Simulation summary

Formula  Space group  System  Functional  Result  experiment
Co4SnSi7  P-43m  -  PET-OMAD-S (machine-learned potential)  mean linear thermal expansion coefficient at 300 K 9.367 10⁻⁶/K; mean Grüneisen parameter at 300 K 1.665; heat capacity at constant pressure at 300 K 264.4 J/(mol K); entropy at 298.15 K 273.8 J/(mol K)  -
Ti5Ru4Ag  P4/mmm  -  r²SCAN  energy above hull 57 meV/atom; cohesive energy 5.77 eV/atom; states at Fermi level 0.51 per eV per atom; unenhanced Sommerfeld coefficient 12.0 mJ/(mol K²); density 8.32 g/cm³  -
HfZr₂Ni₄Ge₄  Immm, No. 71  +1% uniaxial strain along [100], other dimensions held  PBEsol+DMFT  electronic heat capacity coefficient γ 11.37 mJ/(mol K²)  -
Li₃Al₂  R3̄m, No. 166  -  r²SCAN  energy above hull 0.0 meV/atom; cohesive energy 2.58 eV/atom; states at Fermi level 0.19 per eV per atom; unenhanced Sommerfeld coefficient 2.20 mJ/(mol K²); density 1.53 g/cm³  -
CaTi(BO₃)₂  R3̄, No. 148  -  r²SCAN  isochoric heat capacity (50 K) 15 J/(mol K); isochoric heat capacity (100 K) 56 J/(mol K); isochoric heat capacity (200 K) 119 J/(mol K); isochoric heat capacity (298 K) 157 J/(mol K); isochoric heat capacity (600 K) 211 J/(mol K); isochoric heat capacity (1000 K) 233 J/(mol K)  -
Sr₂Pd₃PtAs₄  P4̄m2, No. 115  -  r²SCAN  energy above hull 60 meV/atom; cohesive energy 4.13 eV/atom; states at Fermi level 0.48 per eV per atom; unenhanced Sommerfeld coefficient 11.4 mJ/(mol K²); density 8.21 g/cm³; formation energy with spin-orbit coupling -0.816 eV/atom  -
YNi2  Fd-3m  -  r²SCAN  vibrational entropy (50 K) 8.4 J/(mol K); vibrational entropy (100 K) 32.1 J/(mol K); vibrational entropy (200 K) 72.9 J/(mol K); vibrational entropy (298 K) 100.5 J/(mol K); vibrational entropy (600 K) 151.2 J/(mol K); vibrational entropy (1000 K) 189.0 J/(mol K)  -
nickel oxalate (NiC₂O₄)  P2₁/c, No. 14  -  r2SCAN+U  isochoric heat capacity (50 K) 11.9 J/(mol K); isochoric heat capacity (100 K) 39.2 J/(mol K); isochoric heat capacity (200 K) 78.4 J/(mol K); isochoric heat capacity (298 K) 101.5 J/(mol K); isochoric heat capacity (600 K) 139.3 J/(mol K); isochoric heat capacity (1000 K) 158.2 J/(mol K)  -
PuSn2Sb  P4/mmm  -  r2SCAN+rVV10  energy above hull 11 meV/atom; cohesive energy 3.85 eV/atom; states at Fermi level 0.68 per eV per atom; unenhanced Sommerfeld coefficient 6.40 mJ/(mol K²); density 9.87 g/cm³; formation energy with spin-orbit coupling -0.463 eV/atom  -
TiCoAl  Pnma, No. 62  -  r²SCAN  energy above hull 132 meV/atom; cohesive energy 4.75 eV/atom; states at Fermi level 0.53 per eV per atom; unenhanced Sommerfeld coefficient 3.72 mJ/(mol K²); density 5.39 g/cm³  -
NiCo₂Nb₄Se₁₂  C2/m, No. 12  -  r2SCAN+rVV10  energy above hull 3 meV/atom; cohesive energy 4.70 eV/atom; states at Fermi level 0.16 per eV per atom; unenhanced Sommerfeld coefficient 7.2 mJ/(mol K²); density 6.22 g/cm³  -
SrNiHfS3  P21/m  -  r²SCAN  energy above hull 58 meV/atom; cohesive energy 5.30 eV/atom; states at Fermi level 0.14 per eV per atom; unenhanced Sommerfeld coefficient 2.04 mJ/(mol K²); density 5.82 g/cm³; formation energy with spin-orbit coupling -1.687 eV/atom  -
AgInTeSe  Cc, No. 9  -  r2SCAN+rVV10  vibrational entropy (50 K) 41.6 J/(mol K); vibrational entropy (100 K) 86.0 J/(mol K); vibrational entropy (200 K) 146.4 J/(mol K); vibrational entropy (298 K) 184.4 J/(mol K); vibrational entropy (600 K) 252.8 J/(mol K); vibrational entropy (1000 K) 303.6 J/(mol K)  -
neodymium orthoferrite (NdFeO₃)  -  -  r2SCAN+U  vibrational entropy (50 K) 6.5 J/(mol K); vibrational entropy (100 K) 25.0 J/(mol K); vibrational entropy (200 K) 67.0 J/(mol K); vibrational entropy (298 K) 103.5 J/(mol K); vibrational entropy (600 K) 181.0 J/(mol K); vibrational entropy (1000 K) 242.5 J/(mol K)  standard entropy 123.9 J/(mol K) (298.15 K)
CaYSn6  P4/mmm  -  r²SCAN  energy above hull 59 meV/atom; cohesive energy 3.61 eV/atom; states at Fermi level 0.39 per eV per atom; unenhanced Sommerfeld coefficient 7.36 mJ/(mol K²); density 6.66 g/cm³; formation energy with spin-orbit coupling -0.385 eV/atom  -
rock-salt BaTe  Fm-3m  -  r2SCAN+rVV10  isochoric heat capacity (50 K) 32.0 J/(mol K); isochoric heat capacity (100 K) 44.2 J/(mol K); isochoric heat capacity (200 K) 48.4 J/(mol K); isochoric heat capacity (298 K) 49.2 J/(mol K); isochoric heat capacity (600 K) 49.8 J/(mol K); isochoric heat capacity (1000 K) 49.8 J/(mol K)  -
V5Se4  I4/m  -  PBEsol+DMFT  electronic heat capacity coefficient γ 24.912 mJ/(mol K²)  -
Ca₂TiO₄  Pnma, No. 62  -  r²SCAN  isochoric heat capacity (50 K) 15.4 J/(mol K); isochoric heat capacity (100 K) 54.6 J/(mol K); isochoric heat capacity (200 K) 108.5 J/(mol K); isochoric heat capacity (298 K) 135.1 J/(mol K); isochoric heat capacity (600 K) 161.7 J/(mol K); isochoric heat capacity (1000 K) 170.1 J/(mol K)  -
TiB  Pnma  -  r²SCAN  lowest optical phonon at the zone centre (negative if imaginary) 253.3 cm⁻¹; mean linear thermal expansion coefficient at 300 K 5.781 10⁻⁶/K; mean Grüneisen parameter at 300 K 1.327; heat capacity at constant pressure at 300 K 36.08 J/(mol K); entropy at 298.15 K 27.48 J/(mol K)  linear thermal expansion coefficient 8.6 10⁻⁶/K, standard entropy 30 J/(mol K) (298 K)
C₈H₈Br₂CoN₄  I4₁22, No. 98  -  r2SCAN+rVV10  isochoric heat capacity (50 K) 67 J/(mol K); isochoric heat capacity (100 K) 126 J/(mol K); isochoric heat capacity (200 K) 189 J/(mol K); isochoric heat capacity (298 K) 242 J/(mol K); isochoric heat capacity (600 K) 375 J/(mol K); isochoric heat capacity (1000 K) 460 J/(mol K)  -
Co₃Ga  Fm3̄m, No. 225  -  PBEsol+DMFT  electronic heat capacity coefficient γ 75.52 mJ/(mol K²)  -
Ra₅Nb₄O₁₅  P3̄m1, No. 164  -  r2SCAN, harmonic  ratio of the lowest phonon gap's upper edge to its lower (1 if there is no gap) by r2SCAN 1.07; zero-point energy by r2SCAN 55.9 meV per atom; vibrational entropy at 298 K by r2SCAN 602 J/(mol K)  -
YIrPtGe2  P4/nmm  -  r²SCAN  energy above hull 51 meV/atom; cohesive energy 5.80 eV/atom; states at Fermi level 0.45 per eV per atom; unenhanced Sommerfeld coefficient 5.35 mJ/(mol K²); density 11.37 g/cm³; formation energy with spin-orbit coupling -0.850 eV/atom  -
La₂Rh₂SiGeN₂  Imma, No. 74  at 2.5 GPa  PBEsol+DMFT  electronic heat capacity coefficient γ 6.128 mJ/(mol K²)  -